r²SCAN with HSE06 band edges gives a Ge vacancy defect in Al2 Ge2 O7 in C2/c, No. 15 (in the growth regime where the defect forms most readily) (remark: further charges may be stable) a formation energy (charge +2, Fermi level at VBM) of 3.45 eV, a formation energy (charge +1, Fermi level at VBM) of 5.01 eV, a formation energy (charge 0, Fermi level at VBM) of 7.37 eV, a formation energy (charge -1, Fermi level at VBM) of 10.15 eV, a formation energy (charge -2, Fermi level at VBM) of 12.87 eV and a formation energy (charge -3, Fermi level at VBM) of 17.21 eV. DFT-r2SCAN predicts that ruthenium disulphide in Pnnm, No. 58 (at a temperature of 300 K) has a frequency at which the normalised accumulated lattice thermal conductivity for 100 nm crystallites reaches 50% of 143 cm^-1 and a frequency at which the normalised accumulated lattice thermal conductivity for 100 nm crystallites reaches 90% of 299 cm^-1. r²SCAN+rVV10 predicts that ruthenium(VIII) oxide in C2/c, No. 15 has an E_latt of 63.0 kJ mol⁻¹. DFT-PBEsol gives La2IrO5 in I4/m (at 7.5 GPa) a volume of 14 Å^3/atom. DFT (LDA) predicts that ordered Si0.5Ge0.5 in Amm2, No. 38 has a lowest ω_opt(Γ) (< 0 if imaginary) of 72.75 cm^-1. DFT-r2SCAN gives HgGa4Sb4Te in Cm a ΔE_f of -0.2 eV per atom. r²SCAN + SOC gives Sb2 Se1 Te2 in R3m, No. 160 a spin-splitting energy ΔE (VB) of 39 meV, a VB spin-splitting coefficient α of 1.4 eV Å, a spin-orbit-induced spin splitting in the conduction band of 110 meV and a conduction-band spin-splitting constant α of 3.0 eV Å. r²SCAN+U gives strontium cobaltite in C2/c, No. 15 a theoretical bandgap of 1.8 eV. DFT-r2SCAN predicts that C1 Ge2 Mo2 Sc2 in C2/m, No. 12 has an intensity reflection coefficient at 450 nm of 52 %, an intensity reflection coefficient at 550 nm of 50 %, an intensity reflection coefficient at 633 nm of 48 % and an intensity reflection coefficient at 650 nm of 48 %. r²SCAN+rVV10 predicts that Ba2 Ge1 Pt1 in R3m, No. 160 has an intensity reflection coefficient at 450 nm of 33 %, an intensity reflection coefficient at 550 nm of 42 %, an intensity reflection coefficient at 633 nm of 57 % and an intensity reflection coefficient at 650 nm of 58 %. DFT-r2SCAN gives Ag6 Hf1 Mg3 Ti2 in Cmmm, No. 65 (same cell size and shape as Mg3HfTi2Pd6) a net spin moment of 0.2 μ_B/atom. r²SCAN+U gives double perovskite YNMO an electron band mass of 2.40 m₀. r²SCAN+U gives Ca3Co2Si4O14 in Cm an elastic tensor component C44 of 20.5 GPa, an elastic tensor component C55 of 18.5 GPa, an elastic tensor component C66 of 29.2 GPa, an elastic tensor component C15 of -6.6 GPa, an elastic tensor component C25 of -2.7 GPa and an elastic tensor component C35 of 7.6 GPa. DFT-r2SCAN gives ordered Hf0.75Zr0.25Ir3 in P4/mmm, No. 123 a color coordinate L* of 75, a CIELAB a* of 3, a b* of 1 and a chroma C* of 4. DFT-r2SCAN gives CaBe2P2 in P-3m1 (at 300 K) a κ_L,a of 26 W/mK, a κ_L,b of 26 W/mK and a lattice thermal conductivity along the c axis of 17 W/mK. DFT-HSE06 predicts that Cs1 Gd1 S3 Zn1 in Cmcm, No. 63 has a theoretical bandgap of 3.6 eV. Experiment gives Cs1 Gd1 S3 Zn1 (Cmcm) a band gap of 3.7 eV.